First-principles data

| Formula | Space group | Case | Theory | Remark | Result | expt. |
|---|---|---|---|---|---|---|
| bismuth titanium oxide (BiTiO3) | No. 167 | - | r²SCAN | without LO-TO splitting | top zone-centre optical mode 630 cm^-1 | - |
| lithium gallium sulfide (LiGaS2) | No. 33 | - | HSE | - | theoretical E_g (direct) 4.30 eV; bandgap calculated with spin–orbit coupling (SOC) 4.28 eV | optical gap = 4.02 eV (at 80 K, from a Tauc plot of absorption, on a single crystal), band gap = 4.15 eV |
| Ge(110)/α-FeSi2 interface | - | - | r²SCAN | - | energy per unit interface area 1.39 J/m2 | - |
| Sb2Te3 | No. 12 | (20-1) slab, outermost layer Te, subsurface Sb, from the bulk band edges | r2SCAN+rVV10 | - | surface ionization potential (IP) 4.60 eV | - |
| litharge (PbO) | - | +3% uniaxial strain along [001] | HSE | - | theoretical min. direct gap 3.148 eV | unstrained PbO (P4/nmm): smallest direct gap = 2.84 eV (300 K, optical absorption) |
| Mn2Ge | P-62m | - | r²SCAN | - | V/N 14.1 Å³ per atom | - |
| Li2RaSiS4 | No. 121 | - | r²SCAN | - | static k value 8.6 | - |
| Mg4SiSn | No. 123 | - | GGA-PBEsol | - | V/N 23.3 Å³ per atom | - |
| CaGa2Se4 | Fddd | interstitial Se | HSE | - | (2+/0) level relative to the valence band maximum 0.80 eV; (2+/0) level's depth below the conduction band minimum 2.23 eV; (0/2-) level relative to the valence band maximum 1.95 eV; (0/2-) level's depth below the conduction band minimum 1.08 eV | - |
| SiC(110) (F-43m) with a GaSb(110) overlayer | - | - | r2SCAN+rVV10 | - | interfacial work of separation 1.50 J/m2; minimum atom–atom distance between film and substrate 2.07 Å; interface dipole (ID) -0.31 eV | - |
| iridium cobalt silicide (Ir2CoSi) | No. 63 | - | r²SCAN | - | ε_1 at 633 nm 3.4; imaginary part of the relative permittivity at 633 nm 21 | - |
| manganese chromium telluride (Mn2CrTe6) | No. 162 | - | r2SCAN+SOC | - | magnetic anisotropy constant K 0.53 MJ/m³; E_MAE 0.26 meV per magnetic atom | - |
| Pu3Ga | Pm-3m | - | r²SCAN | - | number of electrons in occupied 6d states per Pu atom 2.2; occupied Pu 6d band center relative to the Fermi level -1.72 eV; number of electrons in occupied 5f states per Pu atom 5.4; occupied Pu 5f band center relative to the Fermi level -1.03 eV; number of electrons in occupied 4s states per Ga atom 0.9; occupied Ga 4s band center relative to the Fermi level -5.87 eV | - |
| titanium indium antimonide (Ti6InSb2) | No. 189 | - | r²SCAN | - | ε_2^inter(0.5 eV) 48; ε_2^inter(0.75 eV) 42; ε_2^inter(1 eV) 37; ε_2^inter(1.25 eV) 38; ε_2^inter(1.5 eV) 35; ε_2^inter(2 eV) 15 | - |
| GaAs(110)/BaCu4S3(011) heterojunction | - | - | r2SCAN+rVV10 with HSE06 band edges | - | valence band offset E_v(GaAs) − E_v(BaCu4S3) 0.415 eV; conduction band offset E_c(GaAs) − E_c(BaCu4S3) 0.855 eV | - |
| intermetallic CoIr7 | No. 225 | - | r²SCAN | - | CIELAB lightness L* 88; CIE a* 1; b* value 0.00; chroma C* 1 | - |